Na5Ni3F18 (C2) | r2SCAN+U (remark: the magnetic order is undecided) | maximum local magnetic moment: 0.16 μB | saturation magnetization: 0.03 T | magnitude of the spin polarisation P at the Fermi energy: 98 % | ferromagnetic stabilization energy relative to the lowest competing magnetic order: 0.0 meV per magnetic atom
cubic Mg2CoO4 (#227) | r2SCAN+U | maximum local magnetic moment: 3.06 μB | saturation magnetization: 0.00 T | ferromagnetic stabilization energy relative to the lowest competing magnetic order: -50 meV per magnetic atom
monoclinic CoB2O3F2 (#8) | r2SCAN+U+rVV10 | maximum local magnetic moment: 2.58 μB | saturation magnetization: 0.00 T | ferromagnetic stabilization energy relative to the lowest competing magnetic order: -1 meV per magnetic atom
Ba5Mo2Tc2O15 (P63mc) | r2SCAN+U (remark: the magnetic order is undecided) | maximum local magnetic moment: 1.51 μB | saturation magnetization: 0.00 T
SrLaFeO4 (I4mm) | r2SCAN+U | maximum local magnetic moment: 3.86 μB | saturation magnetization: 0.00 T | ferromagnetic stabilization energy relative to the lowest competing magnetic order: -228 meV per magnetic atom [experiment: SrLaFeO4 (K2NiF4 type, I4/mmm): ordered moment = 4.96 μB (single crystal, for Fe)]
rhombohedral Li4(O2)F3 (#166) | PBEsol (remark: the magnetic order is undecided) | maximum local magnetic moment: 0.32 μB | saturation magnetization: 0.16 T | magnitude of the spin polarisation P at the Fermi energy: 98 % | ferromagnetic stabilization energy relative to the lowest competing magnetic order: 0.0 meV per magnetic atom
tetragonal NaMn4AsS3 (#99) | r²SCAN | maximum local magnetic moment: 3.97 μB | saturation magnetization: 0.00 T | ferromagnetic stabilization energy relative to the lowest competing magnetic order: -413 meV per magnetic atom
hexagonal titanium monohydride (#194) | r²SCAN (remark: the magnetic order is undecided) | maximum local magnetic moment: 0.29 μB | saturation magnetization: 0.32 T | magnitude of the spin polarisation P at the Fermi energy: 10 % | ferromagnetic stabilization energy relative to the lowest competing magnetic order: 2 meV per magnetic atom
CrGe (C2/m) | r²SCAN | maximum local magnetic moment: 2.73 μB | saturation magnetization: 0.00 T | magnitude of the spin polarisation P at the Fermi energy: 0.0 % | ferromagnetic stabilization energy relative to the lowest competing magnetic order: -232.5 meV per magnetic atom
monoclinic potassium tetrachlorochromate(II) (#14) | r2SCAN+rVV10 | maximum local magnetic moment: 3.41 μB | saturation magnetization: 0.00 T | ferromagnetic stabilization energy relative to the lowest competing magnetic order: -2 meV per magnetic atom
monoclinic Ca2NiWO6 (#14) | r2SCAN+U | maximum local magnetic moment: 1.71 μB | saturation magnetization: 0.00 T | ferromagnetic stabilization energy relative to the lowest competing magnetic order: -10.2 meV per magnetic atom [experiment: ordered moment = 1.94 μB (for Ni, 10 K, neutron powder diffraction)]
hexagonal GdZnSi (#187) | PBE | maximum local magnetic moment: 7.05 μB | saturation magnetization: 1.39 T | magnitude of the spin polarisation P at the Fermi energy: 19 % | ferromagnetic stabilization energy relative to the lowest competing magnetic order: 3 meV per magnetic atom